DFT results

Task: estimate the r2SCAN+rVV10 result for orthorhombic TlCaI3 (#63).
Answer: principal component of the electric field gradient at the thallium site 5.20 ×10²¹ V/m², Tl-site field-gradient asymmetry parameter 0.00, principal component of the electric field gradient at the calcium site 0.30 ×10²¹ V/m², Ca-site field-gradient asymmetry parameter 0.17, Ca quadrupolar coupling constant CQ (absolute value) 0.297 MHz and Ca NQR frequency ν_NQR (highest line) 0.063 MHz

Task: estimate the r2SCAN+U result for triclinic Li3Ni5O10 (#1).
Answer: mass per unit volume 4.76 g/cc and decomposition energy ΔEd (compound minus competing phases) 39 meV per atom

Task: estimate the r2SCAN with spin–orbit coupling result for electrons as charge carriers in gamma′-gallium selenide.
Answer: maximum power factor per unit relaxation time (PF/τ) for Seebeck magnitudes ≥ 100 μV/K at 300 K 8.1 ×10¹⁰ W/(m K² s) and maximum power factor per unit relaxation time (PF/τ) for Seebeck magnitudes ≥ 100 μV/K at 600 K 36 ×10¹⁰ W/(m K² s)

Q: What does r2SCAN with spin–orbit coupling give for electrons as charge carriers in monoclinic Cu2MgSiSeS3 (#8)?
A: The max. power factor/τ (T = 300 K) is 13 ×10¹⁰ W/(m K² s), the max. power factor/τ (T = 600 K) is 39 ×10¹⁰ W/(m K² s) and the max. power factor/τ (T = 900 K) is 63 ×10¹⁰ W/(m K² s).

Q: What does r2SCAN+U give for monoclinic Y2CuFeO6 (#14)?
A: The net magnetization is 0.32 T.

Task: estimate the r2SCAN+rVV10 result for orthorhombic K4AuI3 (#65).
Answer: distance to the convex hull 41 meV per atom, cohesive energy (E_coh) 2.78 eV atom⁻¹, mass per unit volume 3.69 g/cc and formation enthalpy with spin-orbit coupling -1.269 eV atom⁻¹

Task: estimate the r2SCAN shifted to the HSE06 gap result for Na2MgThS4 (P2/m).
Answer: energy at which direct absorption first reaches 1 per micrometre 3.67 eV, calculated absorption threshold measured from the band-gap energy 0.53 eV, energy at which direct absorption first reaches 10 per micrometre 4.17 eV, 589 nm absorption coefficient due to k-conserving transitions 0.00 per μm and ideal solar cell efficiency η (thickness L = 0.5 μm, direct absorption) 0.8 %

Task: estimate the PBEsol result for 2H-molybdenum diselenide (#194).
Answer: rigidity modulus μ of the isotropic aggregate 31.8 GPa, Young's modulus of a randomly oriented polycrystal 75.5 GPa, isotropic Poisson ratio ν 0.188, second-order elastic constant C11 182 GPa, second-order elastic constant C12 40.3 GPa and second-order elastic constant C13 7.1 GPa
Experiment gives it a C11 of 191 GPa (single crystal, micro-Brillouin light scattering) and a C12 of 49 GPa (single crystal, micro-Brillouin light scattering).